Calculated properties

Q: What does r2SCAN meta-GGA give for CsK$_{2}$Yb(PO$_{4}$)$_{2}$ [P$\bar{3}$m1, #164]?
A: The volume per atom is 15.6 Å3/atom.
When CsK2Yb(PO4)2 (P-3m1) is measured, the volume is 15.63 Å³/atom (293 K, diffraction).

Task: estimate the MACE-MPA-0 (machine-learned potential) result for MnGa$_{4}$ [Im$\bar{3}$m, #229] (+1% biaxial strain in the (111) plane).
Answer: volume per atom 18.2 Å3/atom

Q: What does r2SCAN meta-GGA give for Ba$_{2}$PbScTi$_{2}$O$_{9}$ [P$\bar{3}$m1, #164]?
A: The volume per atom is 13.1 Å3/atom.

Q: What does r2SCAN meta-GGA give for Sr$_{5}$PtC$_{2}$S$_{2}$ [Cm, #8]?
A: The volume per atom is 28.3 Å3/atom.